Within PET-OMat-S (machine-learned potential), TlAlNAs [R3m, no. 160] (remark: without LO-TO splitting) is found to have a maximum zone-center phonon frequency (no LO-TO splitting) of 790 1/cm. LiMn(SO4)(OH) (lithium manganese hydroxysulfate) [P21/c, no. 14] was studied in r²SCAN+U (remark: without LO-TO splitting), where its maximum zone-center phonon frequency (no LO-TO splitting) equals 3589 1/cm. Within r²SCAN, SnTaGe2 [P3m1, no. 156] (remark: without LO-TO splitting) is found to have a maximum zone-center phonon frequency (no LO-TO splitting) of 290 1/cm. CsZnTlF4 [I4mm, no. 107] (under uniaxial strain of +3% in the [001] direction) was studied in LDA (remark: without LO-TO splitting), where its maximum zone-center phonon frequency (no LO-TO splitting) equals 398 1/cm. Within r²SCAN, MgZn3S3Se [R3m, no. 160] (remark: without LO-TO splitting) is found to have a maximum zone-center phonon frequency (no LO-TO splitting) of 358 1/cm. Cs3TaS2Se2 [Fmm2, no. 42] (biaxially strained by -2% in the (001) plane) was studied in r²SCAN (remark: without LO-TO splitting), where its maximum zone-center phonon frequency (no LO-TO splitting) equals 433 1/cm. Within r²SCAN, BaAu2Sn2 [P4/nmm] (remark: has imaginary modes; without LO-TO splitting) is found to have a maximum zone-center phonon frequency (no LO-TO splitting) of 147 1/cm. Within PBEsol, CaMg2Ag2 [I4/mmm, no. 139] (biaxially strained by +2% in the (100) plane) (remark: doubtful: the k-mesh, or the interpolation on it, may be too coarse; without LO-TO splitting) is found to have a maximum zone-center phonon frequency (no LO-TO splitting) of 286 1/cm. Within PBEsol, Na2CuGaF6 [C2/m] (on the lattice of Ag2CuGaF6) (remark: without LO-TO splitting) is found to have a maximum zone-center phonon frequency (no LO-TO splitting) of 533 1/cm. Within HSE06, SrInSn [P63mc, no. 186] (lattice parameters set to SrHgSn values) (remark: without LO-TO splitting) is found to have a maximum zone-center phonon frequency (no LO-TO splitting) of 153 1/cm. Within r²SCAN+U, MnSe2O5 [Pbcn, no. 60] (remark: without LO-TO splitting) is found to have a maximum zone-center phonon frequency (no LO-TO splitting) of 894 1/cm. Within r²SCAN, cubic BaFeO3 [Pm-3m] (remark: without LO-TO splitting) is found to have a maximum zone-center phonon frequency (no LO-TO splitting) of 449 1/cm. Within PBEsol, In2GaN3 [P-3m1] (-2% biaxial strain in the (0001) plane) (remark: without LO-TO splitting) is found to have a maximum zone-center phonon frequency (no LO-TO splitting) of 585 1/cm. Ba2ZnSbP [P21/m, no. 11] was studied in r²SCAN+rVV10 (remark: without LO-TO splitting), where its maximum zone-center phonon frequency (no LO-TO splitting) equals 352 1/cm. MgCd3Te4 [I-42m] was studied in r²SCAN+rVV10 (remark: without LO-TO splitting), where its maximum zone-center phonon frequency (no LO-TO splitting) equals 252 1/cm. SrFe2Sb2 [P-3m1, no. 164] was studied in PET-OMat-S (machine-learned potential) (remark: without LO-TO splitting), where its maximum zone-center phonon frequency (no LO-TO splitting) equals 247 1/cm. Ba3Sb2O8 [R-3m, no. 166] (lattice parameters set to Ba3As2O8 values) was studied in r²SCAN (remark: without LO-TO splitting), where its maximum zone-center phonon frequency (no LO-TO splitting) equals 818 1/cm. manganese(II) titanate-I was studied in r²SCANh (remark: without LO-TO splitting), where its maximum zone-center phonon frequency (no LO-TO splitting) equals 693 1/cm. When it is measured, the highest zone-centre phonon is 684 cm⁻¹ (ilmenite, ceramic, 300 K, Raman spectroscopy). Within LDA, MgBe2ZnS4 [P-42m, no. 111] (remark: without LO-TO splitting) is found to have a maximum zone-center phonon frequency (no LO-TO splitting) of 571 1/cm. Sr2V3O8(OH) [P21/m, no. 11] was studied in r²SCAN+U (remark: has imaginary modes; without LO-TO splitting), where its maximum zone-center phonon frequency (no LO-TO splitting) equals 3130 1/cm. CaWON2 [Pmc21, no. 26] was studied in r²SCAN (remark: has imaginary modes; without LO-TO splitting), where its maximum zone-center phonon frequency (no LO-TO splitting) equals 1002 1/cm. ScW [P4/nmm, no. 129] was studied in r²SCAN (remark: without LO-TO splitting), where its maximum zone-center phonon frequency (no LO-TO splitting) equals 246 1/cm. Within r²SCAN, FeMg2 [Cmcm, no. 63] (remark: without LO-TO splitting) is found to have a maximum zone-center phonon frequency (no LO-TO splitting) of 326 1/cm. B20 nickel monosilicide (under uniaxial strain of -2.4% in the [001] direction) was studied in r²SCAN (remark: without LO-TO splitting), where its maximum zone-center phonon frequency (no LO-TO splitting) equals 399 1/cm. In the lab, NiSi (Pnma) shows a highest zone-centre phonon of 398 cm⁻¹ (film, Raman scattering at room temperature). Within r²SCAN, Mn3Co4Ge [I4/mmm, no. 139] (biaxially strained by +0.8% in the (100) plane) (remark: without LO-TO splitting) is found to have a maximum zone-center phonon frequency (no LO-TO splitting) of 303 1/cm. Y4C2SbAs [P-6m2, no. 187] was studied in PET-OMat-S (machine-learned potential) (remark: without LO-TO splitting), where its maximum zone-center phonon frequency (no LO-TO splitting) equals 462 1/cm. Within r²SCAN+U, ZnNiFe4O8 [R3m, no. 160] (remark: without LO-TO splitting) is found to have a maximum zone-center phonon frequency (no LO-TO splitting) of 684 1/cm. Pb4ZnSSe4 [R3m] was studied in PBEsol (remark: without LO-TO splitting), where its maximum zone-center phonon frequency (no LO-TO splitting) equals 241 1/cm. KBe2(BO3)F2 (potassium beryllium fluoroborate) [R32, no. 155] was studied in r²SCAN (remark: without LO-TO splitting), where its maximum zone-center phonon frequency (no LO-TO splitting) equals 1313 1/cm. HgTe [P3221] (+1.2% shear strain between [11-20] and [0001]) was studied in HSE06 (remark: without LO-TO splitting), where its maximum zone-center phonon frequency (no LO-TO splitting) equals 182 1/cm. Experimentally, HgTe (zinc blende, F-43m) has a highest zone-centre phonon of 116 cm⁻¹ (film, 1.5 K, resonant Raman scattering). gamma-zinc dichloride was studied in r²SCAN+rVV10 (remark: without LO-TO splitting), where its maximum zone-center phonon frequency (no LO-TO splitting) equals 317 1/cm. Within PET-OMat-S (machine-learned potential), GaSeS [Pmna, no. 53] (remark: without LO-TO splitting) is found to have a maximum zone-center phonon frequency (no LO-TO splitting) of 385 1/cm.